Simulation summary

In the lab, YCo2B2 (I4/mmm) shows a volume of 11.84 Å³/atom (diffraction). At the PET-OMAD-S (machine-learned potential) level, tetragonal YCo2B2 (space group I4/mmm) shows a volume of 11 Å^3/atom.
At the r2SCAN+rVV10 level, hexagonal MnCoAs (space group P-62m) shows a bulk modulus K of 137 GPa.
At the Boltzmann equation in PET-MAD, on a structure that the potential relaxed and DFT didn't level, tetragonal LiCu2VS4 (space group P-42m) (temperature: 300) shows a phonon MFP at 50% of cumulative κL at 300 K from the Boltzmann transport equation with an MLIP of 52.8 nm.
At the r2SCAN+rVV10 level, rhombohedral Si8B2As4O25 (space group R3) shows a volume of 14 Å^3/atom.
At the VASP (PBEsol with hybrid band edges) level, a crystal of silicon grown at 700 °C with boron impurities at a density of 10^20.04 cm⁻³ shows a log₁₀ of the hole density in cm⁻³ of 20.04, a base-10 logarithm of the compensating charge per cubic centimeter of 12.35 and a dopant chemical potential relative to saturation of 0.507 eV.
At the PBE+D3(BJ) level, hexagonal HfSSe (space group P-6m2) (under 1 GPa pressure) shows a cell parameter a of 3.557 Å, a mass density of 7.233 g cm⁻³, an avg. NN distance rNN of 2.617 Å and a mean Hf-site bond distance (CN = 6) of 2.617 Å.
At the DFT-r2SCAN level, hexagonal SiGe (space group P-6m2) (-2.4% biaxial strain parallel to (10-10)) shows a c lattice constant of 6.296 Å, a mass density of 4.077 g cm⁻³, an avg. NN distance rNN of 2.344 Å, a shortest Si nearest-neighbour distance of 2.324 Å, a longest center-to-vertex distance in the Si coordination polyhedron of 2.385 Å and a (10-10) out-of-plane strain of 1.057 %.
According to DFT-r2SCAN, the (110) surface of Heusler LuCu2In (space group Fm-3m) has a work function of 3.9 eV.